formula & space group & functional & remark & formation energy [eV/atom] & lab value \\
\hline
Mn$_{6}$(PO$_{4}$)$_{4}$·H$_{2}$O & Cc & r2SCAN+U & - & -2.30 & - \\
Fe2ZnSi & P4/mmm & WC & doubtful: it includes the strain energy of another functional's geometry & -0.22 & - \\
Lu2O2(CO3) & Fmm2 & r2SCAN & - & -2.97 & - \\
scheelite-type barium molybdate & - & r2SCAN & - & -2.76 & formation enthalpy -1548 kJ/mol (scheelite, tetragonal, powder, 298.15 K, solution calorimetry) \\
PdNi$_{3}$La$_{2}$Sb$_{4}$ & P$\bar{4}$m2 & r2SCAN & - & -0.80 & - \\
IrCuAl4 & R-3m & revTPSS & - & -0.35 & - \\
K$_{2}$Mo$_{2}$O$_{3}$(O$_{2}$)$_{4}$·4H$_{2}$O & P$\bar{1}$ & r2SCAN & - & -1.28 & - \\
SnCuAg & I4/mmm & r2SCAN & doubtful: it includes the strain energy of another functional's geometry & 0.09 & - \\